First-principles data

compound  symmetry  system  functional  remark  result  experiment
Ca₅MnP₄  Cm  T = 300 K  r²SCAN  -  lattice thermal conductivity (a) 1.2 W/(m K); lattice thermal conductivity (b) 1.7 W/(m K); lattice thermal conductivity (c) 1.3 W/(m K)  -
FeCo₄Ni₃  R3m  -  MEAM (force field)  without LO-TO splitting  highest zone-center phonon 295 cm⁻¹  -
cubic CdTe  -  Cu substitutional on Cd (Cu_Cd), at the chemical potential limit most favorable to the defect  r2SCAN+rVV10 with HSE06 band edges  further charges may be stable  formation energy with Fermi level in mid gap 0.30 eV  -
AgSbS₂  Fdd2  -  r²SCAN  -  electrons per atom (filled shells, Ag 4d) 9.9; band centre from the valence band top (filled shells, Ag 4d) -3.62 eV; electrons per atom (filled shells, Sb 5s) 1.9; band centre from the valence band top (filled shells, Sb 5s) -8.97 eV; electrons per atom (filled shells, Sb 5p) 2.4; electrons per atom (filled shells, S 3p) 4.7  -
K2Co(SO4)2·6H2O  P21/c  -  HSE06  -  calculated band gap 5.13 eV  -
RbBa₂P₅O₁₅  Pc  -  r2SCANh  -  formation energy -2.70 eV per atom  -
NaEr(PO4)F  C2/m  at 300 K  r²SCAN  -  lattice thermal conductivity within one 100 nm grain (a) 1.8 W/(m K); lattice thermal conductivity within one 100 nm grain (b) 1.6 W/(m K); lattice thermal conductivity within one 100 nm grain (c) 1.6 W/(m K)  -
LaEu₂SnN  P4/mmm  -  r2SCAN+rVV10  -  formation energy -1.16 eV per atom  -
Eu₂BiNbO₆  C2/m  -  r²SCAN  -  sizes of spin moments (with spin-orbit coupling, Eu) 6.60 μB; net spin moment (with spin-orbit coupling) 13.86 μB per formula unit  -
Ti₂OsAl  Fm3̄m  -  r²SCAN  -  density 8.59 g/cm³; energy above competing phases 113 meV/atom; cohesive energy 5.78 eV/atom; states at Fermi level 0.99 per eV per atom  -
In₂CrF₄  P2/m  -  r2SCAN+U+rVV10  -  largest spin moment within a sphere 3.16 μB  -
Ti4V2Mo5  P-1  -  r²SCAN  -  plasma frequency 3.33 eV; rms Fermi velocity 2.60 ×10⁵ m/s; resistivity times mean free path 12.8 ×10⁻¹⁶ Ω m²; lowest plasma frequency 2.66 eV; highest plasma frequency 4.13 eV; resistivity times mean free path along best axis 8.62 ×10⁻¹⁶ Ω m²  -
N₂O  Pnma  at p = 1 GPa  rVV10  -  lowest optical phonon at the zone centre (negative if imaginary) 31.99 cm⁻¹  -
MgAs2  I4122  C on As's site  r2SCAN with HSE06 band edges  -  zero phonon line (electron capture at charge 0) 0.94 eV; relaxation energy (electron capture at charge 0) 0.32 eV; mean phonon energy (electron capture at charge 0) 42 meV; lower bound on the Huang Rhys factor (electron capture at charge 0) 7.6; classical barrier to nonradiative capture (electron capture at charge 0) 0.30 eV; emission peak if radiative (electron capture at charge 0) 0.62 eV  -
LaFeNi4  P-6m2  -  r²SCAN  -  mean Bader charge (La) 1.41 e; mean Bader charge (Fe) 0.17 e; mean Bader charge (Ni) -0.40 e  -
TaO₂At  Cmcm  -  r2SCAN+rVV10 shifted to the HSE06 gap  -  calculated onset above band gap 0.54 eV; onset of direct absorption at 10 per μm 1.77 eV; direct absorption at 589 nm 11 per μm; efficiency of an ideal solar cell 0.5 μm thick by direct absorption 17.5 %  -
SrThO₃(112̄0) slab  R3c  -  r²SCAN  -  surface ionization energy 4.88 eV  -
Cr₃Ru₂CdGe(001) slab  P4/nmm  -  r²SCAN  -  surface energy 0.90 J/m²  -
CuAgAu₂  P4/mmm  -  r²SCAN  -  resistivity rise at 300 K 0.35 % per K; resistivity at 77 K 0.61 μΩ cm; resistivity of 8nm wire along best of three axes at 300 K 12 μΩ cm; current weighted mean free path at 300 K 32 nm; Drude lifetime at 300 K 23 fs; electronic thermal conductivity by Wiedemann Franz at 300 K 250 W/(m K)  -
orthorhombic ZnSb  Pbca  holes  r2SCAN with spin–orbit coupling  The undoped crystal's own electrons and holes change the coefficient by 10 μV/K or more up to 10¹⁹ per cm³ at 600 K and up to 10¹⁹ at 900 K, and the second set's often at heavier doping and lower temperature too. Those values, of which some even have their sign reversed, hang on the gap, and on giving electrons and holes the same relaxation time. r2SCAN usually makes a gap too narrow. HSE06 gives these bands a gap of 0.57 eV  Seebeck coefficient at 900 K (doping 1e+18 per cm³) -54 μV/K; Seebeck coefficient at 900 K (doping 1e+19 per cm³) 115 μV/K; Seebeck coefficient at 900 K (doping 1e+20 per cm³) 147 μV/K  -
Al3SbAs2  P-3m1  P-3m1 order with 33% unlike pairs  r²SCAN  -  density of states within about 0.4 eV of the Fermi level 0.276 states/eV per atom  -
Ag₄Zn₈Ge  Pmm2  -  r²SCAN  -  formation energy 0.06 eV per atom  -
PbInO(AsO₄)  C2/c  -  r2SCAN shifted to the HSE06 gap  -  refractive index at 589 nm (at 6° from a) 2.00; refractive index at 589 nm (nearly perpendicular to the ab plane) 2.02; refractive index at 589 nm (along b) 2.06  -
Mg₂SiO₄  P3̄m1  -  rigid-ion Morse (force field)  -  volume 10.8 Å³ per atom  Mg2SiO4 (Pnma): volume 10.34 Å³/atom (diffraction)